CeRu4P12 in Im-3
functional: HSE06+D3
computed bandgap: 0.4 eV
experiment: band gap = 0.09 eV (filled skutterudite, resistivity)

InTeO$_3$Br in P2$_1$/c, No. 14
functional: r2SCAN+rVV10 shifted to the HSE06 gap
RI (long-wavelength limit): 2.07
ε$_∞$: 4.30
refractive index at 589 nm: 2.14
long-wavelength refractive-index anisotropy: 0.174
birefringence at a wavelength of 589 nm: 0.190
Abbe number: 25

Cd$_2$Pb$_4$S$_3$Se$_3$ in C2/m, No. 12
functional: DFT-LDA
remark: doubtful: the gap is so narrow that the bands may be inverted
hole effective mass (harmonic mean over directions): 0.228 mₑ

Ni$_3$Y$_2$P in Fmmm, No. 69
functional: r²SCAN
Im ε$_{inter}$ at ħω = 0.5 eV: 95
Im ε$_{inter}$ at ħω = 0.75 eV: 56
Im ε$_{inter}$ at ħω = 1 eV: 49
Im ε$_{inter}$ at ħω = 1.25 eV: 36
Im ε$_{inter}$ at ħω = 1.5 eV: 31
Im ε$_{inter}$ at ħω = 2 eV: 20

chalcopyrite GaAgSe$_2$ in I$\bar{4}$2d, No. 122
functional: SCAN
formation energy per atom: -0.5 eV/atom
experiment: formation enthalpy = -239.4 kJ/mol (298 K, EMF)

Rh$_2$Ti in Cmmm, No. 65
functional: r²SCAN
unscreened Drude plasma energy: 4.85 eV
minimum principal-axis bare plasma energy ħω_p,min: 3.75 eV
energy of the lowest-lying plasmon: 9.72 eV
absorptance averaged over the solar spectrum in the opaque limit: 37 %
VLT (10 nm film): 11 %
hyperbolic window width: 0.00 eV

Mo$_2$WTi$_3$B$_4$ in Amm2, No. 38
functional: r²SCAN
stiffness matrix element C$_{44}$: 218 GPa
stiffness matrix element C$_{55}$: 208 GPa
stiffness matrix element C$_{66}$: 214 GPa

CuInTeS in Cc
functional: r2SCAN+rVV10
root-mean-square displacement of tellurium atoms along a at 298 K: 0.106 Å
b-axis RMS displacement of Te at 298 K: 0.103 Å
Te c-axis RMS displacement at 298 K: 0.107 Å
root-mean-square displacement of sulfur atoms along a at 298 K: 0.107 Å
b-axis RMS displacement of S at 298 K: 0.104 Å
S c-axis RMS displacement at 298 K: 0.106 Å

TiRb$_2$I$_4$Cl$_2$ in C2/m, No. 12
functional: r2SCAN+rVV10
V$_{zz}$ at the Rb nucleus: -0.79 ×10²¹ V/m²
(V$_{xx}$ − V$_{yy}$)/V$_{zz}$ at the Rb site: 0.71
magnitude of the Rb quadrupole coupling constant: 2.57 MHz
highest NQR transition frequency for Rb: 1.39 MHz
V$_{zz}$ at the Ti nucleus: -5.10 ×10²¹ V/m²
(V$_{xx}$ − V$_{yy}$)/V$_{zz}$ at the Ti site: 0.11

LaMn2O5 in Pbam, at 600 K
functional: r2SCAN+U
κ$_L$ along a: 4.1 W/m-K
lattice thermal conductivity κ$_l$ in the b direction: 5.6 W/m-K
phonon thermal conductivity parallel to c: 6.3 W/m-K

Cu$_2$SiSe$_3$ in Cmc2$_1$, No. 36, (100)-oriented surface
functional: r2SCAN+rVV10
surface ionisation energy: 5.0 eV

InVI3 in Cmcm, (010) surface, against: Si
functional: r2SCAN+rVV10
semilocal ionisation potential IP = E$_{vac}$ − E$_V$: 4.55 eV
surface electron affinity at the semilocal level: 3.20 eV

ZnSrO$_2$ in P3$_1$21, No. 152
functional: r²SCAN
formation energy per atom: -2.3 eV/atom

Cr$_8$W in I4/mmm, No. 139, (110)-oriented surface, film 6.1 angstroms in thickness
functional: GGA-PBEsol
work function φ: 4.9 eV

Hg$_2$Mg$_2$Sr in I4/mmm, No. 139, (100) biaxial strain, ε$_∥$ = +2.4%, ε$_⊥$ = 0
functional: GGA-PBEsol
mean density of states in a window of roughly ±0.2 eV centred on E$_F$: 0.560 states/eV per atom
strain energy E$_s$: 8.236 meV per atom
mean in-plane stress σ$_∥$ (positive = tensile): 1.989 GPa

Mn$_3$Si in Fm$\bar{3}$m, No. 225
functional: GGA-PBEsol
remark: doubtful
mean atomic volume: 11 Å3/atom
experiment: volume = 11.71 Å³/atom (diffraction)

ZrCoBi in F-43m
functional: r²SCAN
conduction-band Fröhlich electron–phonon coupling constant: 0.478
electron polaron binding energy: 16 meV
polaron effective mass m*$_p$ (electron): 1.7 mₑ
Fröhlich coupling constant α for holes: 0.416
polaron binding energy for holes: 14 meV
hole polaron effective mass: 1.4 mₑ

Ca$_6$K$_2$Si$_4$O$_{15}$ in P2/c, No. 13, point defect V$_{\mathrm{O}}$, Wyckoff position 4g (0.29, 0.49, 0.99)
functional: DD-RSH-CAM
remark: further charges may be stable
trap level E$_t$ − E$_v$ (2+/0): 5.49 eV
trap depth E$_c$ − E$_t$ (2+/0): 3.27 eV

RuPSe in P2$_1$/c, No. 14
functional: r2SCAN + SOC
remark: The undoped crystal's own electrons and holes change the coefficient by 10 μV/K or more up to 10¹⁹ per cm³ at 600 K and up to 10²⁰ at 900 K, and the second set's often at heavier doping and lower temperature too. Those values hang on the gap, and on giving electrons and holes the same relaxation time. r2SCAN usually makes a gap too narrow. HSE06 gives these bands a gap of 0.81 eV
electrical conductivity divided by relaxation time (undoped, third-best conducting axis, 300 K): 0.0017 ×10¹⁸ per Ω m s
electrical conductivity divided by relaxation time (undoped, third-best conducting axis, 600 K): 0.11 ×10¹⁸ per Ω m s
electrical conductivity divided by relaxation time (undoped, third-best conducting axis, 900 K): 0.64 ×10¹⁸ per Ω m s

Cu$_2$SiO$_3$ in Cmc2$_1$, No. 36, +1.6% equibiaxial strain in (100)
functional: r2SCAN+D3(BJ)
lowest optical-branch frequency at the BZ center (negative for an imaginary mode): 55.57 1/cm

Ga$_2$Ca$_5$Sb$_6$ in Pbam, No. 55, (110)-oriented surface, Ga-terminated, with Sb beneath
functional: r2SCAN+rVV10
work function φ: 4.8 eV

CoFe$_2$ in P2$_1$/m, No. 11
functional: r²SCAN
average partial charge on iron by Bader partitioning: 0.07 e
average partial charge on cobalt by Bader partitioning: -0.13 e

Ta4WMn in P4/mmm
functional: r²SCAN
stiffness matrix element C$_{11}$: 385 GPa
stiffness matrix element C$_{12}$: 167 GPa
stiffness matrix element C$_{13}$: 161 GPa
stiffness matrix element C$_{33}$: 358 GPa
stiffness matrix element C$_{44}$: 77.7 GPa
stiffness matrix element C$_{66}$: 67.4 GPa

C$_6$H$_{14}$N$_4$O$_6$ in P2$_1$/c, No. 14
functional: HSE
computed smallest valence-to-conduction band separation at the same k-point: 4.71 eV
computed E$_g$ (with SOC): 4.71 eV